Crystal; Symmetry; Case; Theory; Theoretical E_g (direct) [eV]; experiment
Zn5SSe2Te2; Cm; (0 1 0) facet, slab thickness = 8.2 Å; HSE06 hybrid DFT; 2.813; -
MgZnO2; R-3m; -; HSE06 hybrid DFT; 4.061; MgZnO2 (alloy, P63mc): band gap = 4.5 eV (film)
BaTeI; Immm; -; r²SCAN0; 2.823; -
Ga2O3; R-3; at 9 GPa; r²SCAN+D3(BJ); 4.110; Ga2O3 (β, C2/m) at ambient pressure: smallest direct gap = 4.9 eV (ARPES)